Ni2CoIn3 (Cmmm) was studied in PBEsol, where its B$_0$ equals 123 GPa.
Within PBEsol, 2H delafossite YCuO$_2$ is found to have an E$_{form}$ of -2.45 eV atom⁻¹.
Within HSE06, the Nb-Ru-Ir-Co compound NbRuIrCo (Pmmm, No. 47) (at 6 GPa) (remark: without LO-TO splitting) is found to have a top zone-centre optical mode of 239 cm-1.
the Ba-Pd-In compound BaPd$_2$In$_2$ (I4/mmm, No. 139) was studied in r²SCAN, where its maximum ρλ over the transport axes equals 76.8 ×10⁻¹⁶ Ω m².
Within r2SCAN with spin–orbit coupling, zinc gallium fluoride (ZnGaF$_6$) (R$\bar{3}$, No. 148) is found to have a total spin magnetisation (μ₀M_spin) of 0.13 T.
Y$_8$Ge$_3$AsS$_4$ (R$\bar{3}$m, No. 166) was studied in r²SCAN, where its bare Drude plasma energy equals 2.90 eV, its lowest plasmon energy equals 16.30 eV, its fraction of incident sunlight absorbed by an opaque specimen equals 63 %, its visible transmittance T$_{vis}$ at a film thickness of 10 nm equals 44 %, its hyperbolic window width equals 0.00 eV and its avg. Im ε$_{inter}$ for λ from 800 to 2500 nm equals 7.3.
Within PBEsol, KRhSe2 (R3m) (+3% biaxial strain in the (0001) plane) is found to have a cell volume per atom of 23.2 A^3/atom.
Within r²SCAN, NbB (niobium monoboride) (I4$_1$/amd, No. 141) is found to have a B$_0$ of 274 GPa.
A (001)-oriented surface of Ba$_2$Pd(PO$_4$)$_2$ (C2/m, No. 12) (O-terminated, with O and Ba beneath, from the bulk band edges) was studied in HSE06, where its CBM depth below vacuum equals 2.78 eV.
monoclinic gallium(III) oxide (600 K) was studied in r²SCAN, where its phonon frequency below which 50% of the heat is carried equals 79 cm-1 and its phonon frequency below which 90% of the heat is carried equals 233 cm-1.
ordered Ge$_{0.5}$Si$_{0.5}$O$_2$ (Cmmm, No. 65) was studied in r²SCAN (remark: without LO-TO splitting), where its top zone-centre optical mode equals 906 cm-1.
ScTi3N4 (Cmmm) was studied in r²SCAN, where its bare Drude plasma energy equals 6.09 eV, its minimum unscreened plasma energy over polarizations equals 6.02 eV, its lowest plasmon energy equals 12.67 eV, its Q$_{LSP}$ (−ε′/ε″) at 633 nm equals 2.3, its fraction of incident sunlight absorbed by an opaque specimen equals 32 % and its visible transmittance T$_{vis}$ at a film thickness of 10 nm equals 77 %. As measured, Ti0.75Sc0.25N (alloy, Fm-3m) has a plasma energy of 6.7 eV (film, spectroscopic ellipsometry).
Within r²SCAN, yttrium zirconium oxide (Y$_6$ZrO$_{12}$) (R$\bar{3}$, No. 148) is found to have a ratio of bulk modulus to shear modulus of 2.15, a v$_l$ of 7.05 km/s, a shear wave velocity of 3.78 km/s, an average elastic wave velocity v$_m$ of 4.22 km/s, a Debye temperature of 524 K and a minimum phonon thermal conductivity of 1.4 W m-1 K-1.
ordered SrPt$_2$In$_{1.5}$Ga$_{0.5}$ (P$\bar{4}$m2, No. 115) was studied in r²SCAN, where its cell volume per atom equals 22.7 A^3/atom.
A (101)-oriented surface of Sr-Pd compound Sr$_2$Pd (I4/mcm, No. 140) (12.7 Å thick layer) was studied in TASK, where its vacuum work function equals 2.08 eV.
Within r²SCAN, nickel rhodium boride (NiRh$_2$B$_2$) (C2/c, No. 15) is found to have a shear modulus of 59.0 GPa, a modulus of elasticity of 163 GPa, a lateral contraction ratio ν of 0.38, a density ρ of 9.52 g cm⁻³, a bulk modulus of 190 GPa and an A$_U$ of 6.8.
Within r2SCAN with spin–orbit coupling, the Mg-Fe-Co compound Mg$_2$FeCo$_3$ (R$\bar{3}$m, No. 166) is found to have a total spin magnetisation (μ₀M_spin) of 1.04 T.
chromium titanium oxide (Cr$_2$Ti$_7$O$_{17}$) (P$\bar{1}$, No. 2) was studied in r2SCAN+U, where its energy above the ground-state hull equals 23 meV atom⁻¹ and its density ρ equals 4.38 g cm⁻³.
barium strontium magnesium arsenide (BaSrMgAs$_2$) (Cmc2$_1$, No. 36) (600 K) was studied in r2SCAN+rVV10, where its median mean free path Λ of thermal energy carriers equals 14 nm, its median group velocity of heat-carrying phonons equals 2.0 km/s and its median lifetime of heat-carrying phonons equals 6.5 ps.
Within r2SCAN+rVV10, Ba$_6$Te$_3$SI$_2$ (C2/m, No. 12) is found to have a cell volume per atom of 40.5 A^3/atom.
Within HSE06, rubidium copper chromium fluoride (Rb$_2$Cu$_3$CrF$_{12}$) (C2/m, No. 12) is found to have a magnitude of the largest Cr magnetic moment within atomic spheres of 2.38 μ_B, a magnitude of the largest Cu magnetic moment within atomic spheres of 1.08 μ_B and a magnitude of the largest F magnetic moment within atomic spheres of 0.14 μ_B.
Within SevenNet-l3i5 (machine-learned potential), MgGa$_2$S$_3$Se (P1, No. 1) is found to have a cell volume per atom of 23.7 A^3/atom.
Within r2SCAN+rVV10, La6PtP2Se3 (C2/m) is found to have a cell volume per atom of 28.0 A^3/atom.
rhombohedral Sb2Te3 (R-3m) was studied in r2SCAN+rVV10 (remark: may be too low, without LO-TO splitting), where its highest lattice vibrational frequency equals 174 cm-1.